Ba2ZnO3 [Immm, No. 71] was studied in PBEsol, where its lowest optical phonon at the zone centre (negative if imaginary) equals -114.6 cm⁻¹.
TiNi6Al5 [Immm, No. 71] was studied in r2SCAN, where its bulk modulus equals 176 GPa.
Within HSE06, the S–Mg complex (SO–MgZn) in wurtzite ZnO [P63mc, No. 186] is found to have a metastable transition level above valence band (+2/+1) of 0.10 eV, a metastable transition level below conduction band (+2/+1) of 2.43 eV, a metastable transition level above valence band (+1/0) of 0.03 eV and a metastable transition level below conduction band (+1/0) of 2.51 eV.
Within PBEsol, VNbCN [P4/nmm, No. 129] is found to have a volume of 10 Å³ per atom.
AlB4N5 [I-4, No. 82] (under 4 GPa) was studied in r2SCAN, where its lattice constant a equals 5.922 Å, its lattice constant c equals 3.779 Å, its density equals 3.515 g/cm³, its mean distance to the nearest neighbour equals 1.591 Å, its shortest distance from N to its first shell of neighbours equals 1.561 Å and its longest distance from N to its first shell of neighbours equals 1.614 Å.
Within r2SCAN+rVV10, Ba2CaSe3 [P-3m1] (at 300 K) is found to have a cubic forces at classical thermal displacements percent of harmonic of 19, a four phonon percent of heat carrying phonons scattering of 10 and a tunnelling percent of conductivity of 2.
Within QSGW, SrNbNO2 [P4mm, No. 99] (under +4.5% shear between [100] and [001]) is found to have a calculated smallest direct gap of 4.190 eV. As measured, unstrained SrNbNO2 (alloy, I4/mcm) has a band gap of 1.9 eV (optical absorption edge).
A Ga substitutional on Cd (GaCd) (site 1 of 5) in ordered Cd0.625Zn0.375S0.375Se0.625 [P3m1, No. 156] (5% Ga doping) was studied in r2SCAN, where its lattice constant a equals 4.120 Å, its lattice constant c equals 27.39 Å, its mean distance from the doped site to its 4 nearest neighbours equals 2.427 Å and its change in volume per atom equals -0.084 %.
Nb6Co16Si7 G phase was studied in r2SCAN (remark: metallic, and in good metals electrons carry most of the heat), where its bulk over shear modulus equals 1.72, its longitudinal sound speed equals 7.09 km/s, its transverse sound speed equals 4.06 km/s, its mean sound speed equals 4.51 km/s, its Debye temperature equals 587 K and its minimum lattice thermal conductivity equals 1.6 W/(m K).
Within HSE06+D3(BJ), C28H20N2O2S2 [P21/c, No. 14] (under 0.5 GPa) is found to have a calculated smallest direct gap of 1.932 eV.
Pb3O2I2 [Pnma, No. 62] was studied in r2SCAN+rVV10, where its bulk modulus equals 25 GPa.
Within r2SCAN, CuZn2F8 [C2/m, No. 12] is found to have a site moments (Cu) of 0.95 μB and a site moments (Zn) of -0.09 μB.
Mn3RuS6 [R-3, No. 148] was studied in r2SCAN with spin–orbit coupling, where its spin magnetisation equals 0.74 T.
C11H8FeN4O7 [P-1] was studied in r2SCAN+rVV10, where its elastic constant (C44) equals 10.9 GPa, its elastic constant (C55) equals 8.6 GPa, its elastic constant (C66) equals 4.8 GPa, its elastic constant (C14) equals -1.6 GPa, its elastic constant (C15) equals 2.3 GPa and its elastic constant (C16) equals 0.2 GPa.
Ba3As2 [I-42d, No. 122] was studied in r2SCAN+rVV10, where its energy above hull equals 0.0 meV/atom, its cohesive energy equals 3.91 eV/atom and its density equals 5.03 g/cm³. Experiment gives Ba3As2 (phase not stated) a density of 4.1 g/cm³ (288 K).
Within HSE06, Cd3Cu3S2Se4 [P-3m1, No. 164] is found to have a volume of 19 Å³ per atom.